Calculated properties

formula & space group & system & functional & remark & result & experimental value \\
\hline
Rh$_2$HfSn & I4/mmm, tetragonal & - & DFT-r2SCAN & - & ρ 12.52 g/cm3; E$_{hull}$ (compound itself excluded from the hull) 3 meV per atom; atomisation energy per atom 5.96 eV/atom; density of states at the Fermi level 0.30 per eV per atom & - \\
NaZnP & P4/nmm, tetragonal & - & a fit to the RPA's screening (on r2SCAN's bands) & - & range-separation parameter of the model dielectric function 1.20 Å⁻¹ & - \\
BaAuI & Pnma, orthorhombic & - & r2SCAN+rVV10 & - & ΔE$_f$ -1.3 eV/atom & - \\
LiF & Fm-3m & +0.5% uniaxial strain along [001] & DFT-PBEsol & - & lowest zone-centre optic mode frequency (negative when imaginary) 287.8 cm⁻¹ & - \\
zincblende gallium nitride & - & substitutional silicon impurity at the gallium site, 1 in 27 & AM05 & - & calculated largest eigenvalue gap in the neighborhood of the Fermi level 1.591 eV; calculated highest occupied to lowest unoccupied eigenvalue gap 0.000 eV & undoped GaN (zincblende, F-43m): band gap = 3.3 eV (0 K) \\
GeSe (germanium selenide) & - & 2D form & r2SCAN+rVV10 & - & hole effective mass (harmonic mean over directions) 0.169 m_e & - \\
half-Heusler lithium zinc phosphide & - & - & DFT-PBEsol & doubtful & orientation-averaged phonon thermal conductivity at 300 K 9.633 W/mK; average lattice thermal conductivity of the isotopically pure crystal at 300 K 9.840 W/mK & - \\
ZrCuSiAs-type LaZnAsO & - & - & DFT-HSE06 & - & calculated E$_g$ 1.3 eV & optical gap = 1.5 eV (direct allowed; weak absorption tail below 3 eV, assigned with bulk data and calculations, optical absorption) \\
cubic indium phosphide & F$\bar{4}$3m, cubic & -1.5% uniaxial strain along [111] & DFT (LDA) & - & average volume per atom 25 Å3/atom & unstrained InP (F-43m): volume = 25.41 Å³/atom (diffraction) \\
Tl$_2$Sn$_2$S$_3$ & C2/c, monoclinic & - & r2SCAN+rVV10 & - & highest hole effective mass in any crystal direction 6.22 m_e; VB1–VB2 splitting at the VBM 0.68 eV; minimum CB to CB+1 separation ΔE$_{min}$ around the CBM 0.47 eV; minimum energy spacing between the highest and second-highest valence bands near the band edge 0.00 eV; splitting between the spin-up and spin-down conduction band minima 0.00 eV; depth of the highest opposite-spin valence state below the valence band maximum 0.00 eV & - \\
La2Th3P5 & I4/mmm & - & DFT-r2SCAN & - & ρ 7.17 g/cm3; E$_{hull}$ (compound itself excluded from the hull) 15 meV per atom; atomisation energy per atom 6.04 eV/atom; density of states at the Fermi level 0.39 per eV per atom & - \\
rocksalt lanthanum monoselenide & Fm$\bar{3}$m, cubic & - & DFT-r2SCAN & - & EPC constant λ 0.459; electron mean free path (EMFP) at 300 K 5.439 nm & electron–phonon coupling constant = 0.42 (by McMillan's formula, quoted in Table S2 with specific-heat data) \\
Ga$_5$Al(BO$_3$)$_6$ & P$\bar{1}$, triclinic & gap: G0W0, wavelength: 265, thickness: 500 & r2SCAN with independent particles and G0W0's gap & - & polarization-dependent absorption edge shift 0.78 eV; α(265 nm) 0.00 per μm; ε$_∞$ (IPA) 3.02; reciprocal dispersive power 90.2 & - \\
Fe2(PO4)Cl & I41/a & - & r2SCAN+U & - & ρ 3.75 g/cm3 & - \\
Na$_2$Hg$_3$SnBi$_4$ & Cm, monoclinic & - & DFT-r2SCAN & - & plasmonic quality factor −ε$_1$/ε$_2$ at 633 nm 0.00; reflectance (633 nm) 52 %; daylight transmittance at a film thickness of 10 nm 19 %; reflectance contrast between polarisations at 633 nm 7 points & - \\
WS$_2$ grown at 650 °C (anion share 0.3) with Nb at a doping level of 10^18.5 cm⁻³ & - & - & VASP (PBEsol) & - & log10 of the free hole concentration p in cm⁻³ 17.94; acceptor ionization energy 0.110 eV; decimal logarithm of the solubility in atoms per cubic centimetre 20.22; supersaturation in energy terms -0.699 eV & - \\
LaVO3 & Imma & - & r2SCAN+U & - & μ_0M_s 0.00 T; energy advantage of parallel spin alignment over the best alternative arrangement -27 meV per magnetic atom & - \\
V$_2$P$_2$O$_7$ & C2/m, monoclinic & - & r2SCAN+U & - & ρ 3.71 g/cm3; E$_{hull}$ (compound itself excluded from the hull) 23 meV per atom & - \\
Ce$_2$LuIr$_3$Sb$_3$ & I$\bar{4}$m2, tetragonal & - & DFT-PBE & - & ρ 10.74 g/cm3; E$_{hull}$ (compound itself excluded from the hull) 44 meV per atom; atomisation energy per atom 5.58 eV/atom; density of states at the Fermi level 0.94 per eV per atom & - \\
Ca$_2$Ti$_3$O$_8$ & P2/m, monoclinic & - & DFT-r2SCAN & without LO-TO splitting & ω$_{max}$(Γ) 675 cm⁻¹ & - \\
YCuZn$_2$O$_4$ & P$\bar{3}$m1, trigonal & - & DFT-r2SCAN & - & ρ 5.38 g/cm3; E$_{hull}$ (compound itself excluded from the hull) 40 meV per atom; atomisation energy per atom 4.87 eV/atom & - \\
Y$_2$AsO$_4$(N$_3$) & P$\bar{1}$, triclinic & - & r2SCAN+rVV10 & - & ρ 4.11 g/cm3; E$_{hull}$ (compound itself excluded from the hull) 122 meV per atom; atomisation energy per atom 5.86 eV/atom & - \\
half-Heusler MgPtSn & - & wavelength: 633, thickness: 10 & PBE, for the best-conducting or the mean polarisation & - & ħω_p of the lowest plasmon (most conductive polarisation or polarisation average) 2.55 eV & - \\
CsRh4Zn2As2 & P4/mmm & - & DFT-r2SCAN & - & net magnetization 0.0 μB/atom & - \\